Simulation summary

Calculations on orthorhombic CdOSrTe [Cmc2₁, no. 36] with MACE-MPA-0+D3(BJ) (machine-learned potential) yield a polycrystalline shear modulus in the Voigt-Reuss-Hill approximation of 22.00 GPa, a Hill-averaged Young's modulus of 56.48 GPa, an ω_max(Γ) of the simulation cell of 420.4 1/cm, a Poisson's ratio ν_H in the Hill approximation of 0.284, a longitudinal sound speed in the polycrystalline material of 3.611 km s⁻¹ and a S-wave velocity of the polycrystalline material of 1.984 km s⁻¹. In the lab, GeSe0.5S0.5 (alloy, Pnma) shows a surface ionisation energy of 5.6 eV (XPS). With HSE06 hybrid DFT, we obtain for a (001)-oriented monoclinic ordered GeSe₀.₅S₀.₅ surface [P2₁/m, no. 11] (top layer Ge, then Se, from the bulk band edges) a surface ionization potential of 5.02 eV. Calculations on the ZnSe₁₋ₓTeₓ (x = 0.5625)/MgS₁₋ₓSeₓ (x = 0.8125) interface on InP(110) with HSE06+SOC yield a CBO (second layer relative to the first layer) of 0.131 eV, a VBO (first layer relative to the second layer) of 1.584 eV, a calculated band gap E_g of the first layer of 1.887 eV and a calculated band gap E_g of the second layer of 3.602 eV. Calculations on triclinic BaFe₂O₈P₂ [P1, no. 1] (temp. 600 K) with r²SCAN+U yield a phonon frequency at 50% of cumulative κ_lat (grain size 100 nm) of 80 1/cm and a phonon frequency at 90% of cumulative κ_lat (grain size 100 nm) of 523 1/cm. When O5Ti3 (β) is measured, the density is 4.29 g/cm³. With r²SCAN+U, we obtain for orthorhombic O₅Ti₃ [Cmc2₁, no. 36] a G-modulus of 64.4 GPa, an elastic modulus of 173 GPa, a Poisson's ratio ν of 0.34, a density of 3.92 g/cm3, a B of 178 GPa and an A_U of 0.83. With MACE-MPA-0 (machine-learned potential), we obtain for rhombohedral ordered Sn₀.₅Si₀.₁₂₅Ge₀.₃₇₅ [R3m, no. 160] (+1.5% uniaxial strain parallel to [0001]) an elastic strain energy of 1.268 meV atom⁻¹ and a tension-positive uniaxial stress of 0.942 GPa. Calculations on orthorhombic Cl₆CsMnNp [Imma, no. 74] with r²SCAN+U yield a magnitude of C_Q(Mn) of 29.0 MHz and a highest NQR transition frequency for Mn of 8.69 MHz. Calculations on monoclinic ordered NiGe₀.₇₅Si₀.₂₅ [Pm, no. 6] with r2SCAN meta-GGA yield a formation energy of -0.31 eV/atom. With r²SCAN+rVV10, we obtain for Fm-3m Al(100) on Pm-3m VRh3(100) an ideal work of separation of 5.26 J/m^2, a minimum distance across the interface d_min of 2.44 Å and a Φ(film) − Φ(substrate) of -0.314 eV. With r2SCAN meta-GGA, we obtain for a (010)-oriented orthorhombic Ga₂Ta surface [Cmcm, no. 63] (top layer 2 Ga, then Ta and, on the other side, top layer Ta, then Ga) a mean surface energy γ of 1.62 J/m^2 and an average isotropic surface stress (positive = tensile) of -0.1 N/m. With r²SCAN+rVV10, we obtain for orthorhombic ordered HgTe₀.₂₅S₀.₇₅ [Pmn2₁, no. 31] a Hg 5d partial density of states at the Fermi level per eV per Hg atom of 0.001, a Te 5s partial density of states at the Fermi level per eV per Te atom of 0.00, a Te 5p partial density of states at the Fermi level per eV per Te atom of 0.009 and a S 3p partial density of states at the Fermi level per eV per S atom of 0.006. With r²SCAN with HSE06 band edges, we obtain for a-ZrO₂ with a crystalline Nb₃TaC₄ overlayer, interfacial oxygen 2 nm⁻² (remark: a learned potential made the glass; doubtful) a hole injection barrier of 3.231 eV. With r2SCAN meta-GGA, we obtain for Lu2ZrO5 [Cmcm] an average phonon frequency of the Lu atoms of 145 1/cm, an average phonon frequency of the Zr atoms of 233 1/cm and an average phonon frequency of the O atoms of 425 1/cm. With r2SCAN meta-GGA, we obtain for tetragonal Au₄Mg₂Rh [I4/mmm, no. 139] a (ρλ)_max (worst transport axis) of 22.5 ×10⁻¹⁶ Ω m². Calculations on the AlAs₁₋ₓSbₓ (x = 0.1875)/Al₀.₂₅Ga₀.₇₅As₀.₅₆₂₅Sb₀.₄₃₇₅ interface on GaAs(001) with HSE06+SOC yield a CBO (second layer relative to the first layer) of 0.271 eV, a VBO (first layer relative to the second layer) of -0.679 eV, a calculated band gap E_g of the first layer of 1.54 eV and a calculated band gap E_g of the second layer of 1.13 eV. With r²SCAN+rVV10 shifted to the HSE06 gap, we obtain for monoclinic Ag₂CaCeCl₈ [P2/m, no. 10] a calculated excess of the optical onset over the energy gap of 0.02 eV, a direct absorption onset at α = 10 μm⁻¹ of 1.69 eV, an α_dir(589 nm) of 17 per μm and a theoretical maximum power conversion efficiency of a 0.5 μm thick solar cell from direct absorption of 31.8 %. Calculations on tetragonal GaNi₂Pt₆ [P4₂/mnm, no. 136] with r2SCAN meta-GGA yield a Fermi-level DOS including spin-orbit effects of 0.69 per eV per atom. Calculations on melt-quenched amorphous 41.4HfO₂-40.2TiO₂-18.3Sc₂O₃ (mol%) with r²SCAN+rVV10 (remark: a learned potential made the glass) yield a mean Born effective charge (BEC) on hafnium atoms of 5.16 e, a mean Born effective charge (BEC) on oxygen atoms of -2.54 e, a mean Born effective charge (BEC) on scandium atoms of 3.98 e and a mean Born effective charge (BEC) on titanium atoms of 4.81 e. Calculations on monoclinic Co₂(CO₃)(OH)₂ [P2₁/c, no. 14] with r²SCAN+U yield a Λ_50 (r2SCAN+U phonon BTE, 300 K) of 18.4 nm, a r2SCAN+U BTE 4ph share of heat-carrying phonon scattering at T = 300 K of 14.1 % and a normalised phonon thermal conductivity κ_ph/κ_ph,bulk at grain size d = 50 nm and T = 300 K (r2SCAN+U) of 70.4 %. With r²SCAN+rVV10 with HSE06 band edges, we obtain for P63/mmc ZrNi3(10-10) on I4/mmm XeF2(101) (remark: this method failed a lab check: a barrier's change between two metals on one substrate) an electron injection barrier of 0.617 eV and a hole injection barrier of 3.26 eV. With r²SCAN+rVV10, we obtain for C8HCsN4O2 [P-1] a hydrostatic pressure coefficient of the energy gap of -155 meV/GPa, a calculated dE_g/d ln V of 2.32 eV and a B of 14.9 GPa. Calculations on rhombohedral Ag₃Bi₂KRb₂ [R3̄m, no. 166] with r²SCAN+rVV10 shifted to the HSE06 gap yield a zero-frequency electronic refractive index of 2.99, an ε_inf of 8.96, an index of refraction n for 589 nm light of 4.28, a long-wavelength Δn of 0.192, an optical birefringence at 589 nm of 0.604 and a direct absorption onset at α = 1 μm⁻¹ of 1.80 eV. Calculations on a neutral vacant Sb site (Va_Sb) (5-fold site) in monoclinic CaSb₃ [C2/m, no. 12] (in the antimony-rich limit, using a cell of 32 atoms) with PBEsol+D3(BJ) (remark: doubtful: it includes the strain energy of another functional's geometry) yield a formation enthalpy of 1.34 eV. Calculations on tetragonal GaHfPd₄Zn₂ [P4/mmm, no. 123] with r2SCAN meta-GGA yield a Fermi-level DOS including spin-orbit effects of 0.45 per eV per atom.